Calculated properties

[HSE03] LiCaAs (space group P6₃/mmc): calculated lowest direct bandgap = 2.005 eV
[DFT (LDA)] chalcostibite CuSbS₂, -1% strain applied along the [001] axis: calculated lowest direct bandgap = 0.703 eV [experiment: unstrained CuSbS2 (orthorhombic chalcostibite, Pnma): smallest direct gap 1.41 eV (powder, UV-VIS-NIR diffuse reflectance)]
[GW (G0W0@r2SCAN)] SrAg2SiO3Se (space group P1): calculated lowest direct bandgap = 2.258 eV
[AK13] C₁₇H₂₂B₁₀ (space group P1̄), pressurized to 1.5 GPa: calculated lowest direct bandgap = 2.179 eV
[DFT (LDA)] Zn₆SnS₃Se₄ (space group Cm): calculated lowest direct bandgap = 1.973 eV
[evGW0@r2SCAN] AuCl₃ (space group P2₁/c), (001) in-plane biaxial strain of +0.75%: calculated lowest direct bandgap = 3.677 eV, median of the optical transition energies = 8.562 eV
[DFT-HSE06] CsRbHCl (space group R3m): calculated lowest direct bandgap = 4.506 eV
[DFT-HSE06] NaTaN₂ (110) surface (space group I4̄2d), thickness t = 3.8 Å: calculated lowest direct bandgap = 2.291 eV
[GW (G0W0@r2SCAN)] YGaO₂S (space group P4mm): calculated lowest direct bandgap = 4.039 eV
[GW (G0W0@r2SCAN)] tetragonal SiS₂, +1.6% (001) biaxial strain, out-of-plane dimension fixed: calculated lowest direct bandgap = 5.025 eV
[HSE06+D3] SiP₂O₆F₂ (space group P3̄), (0001) in-plane biaxial strain of -1.5%: calculated lowest direct bandgap = 8.812 eV, strain-induced change in total energy = 2.526 meV atom⁻¹, direction-averaged in-plane stress σip (positive for tension) = -2.096 GPa
[DD-RSH-CAM] K2RbBiF6 (space group R3), +1% biaxial strain in the (11-20) plane: calculated lowest direct bandgap = 9.422 eV
[TM] Mg₅SSeTe₃ (space group R3m), +1.2% strain applied along the [11̄00] axis: calculated lowest direct bandgap = 1.883 eV
[PBEsol+D3(BJ)-ATM] K₄WO₅ (space group I4), +2% (110) biaxial strain, out-of-plane dimension fixed: calculated lowest direct bandgap = 3.490 eV
[DFT-HSE06] LuBS3 (space group C2/m), on the lattice of LaBS3: calculated lowest direct bandgap = 3.106 eV
[HSEsol] ZnSe (space group P4₂/mnm): calculated lowest direct bandgap = 2.421 eV [experiment: ZnSe (F-43m): band gap 2.8 eV (bulk)]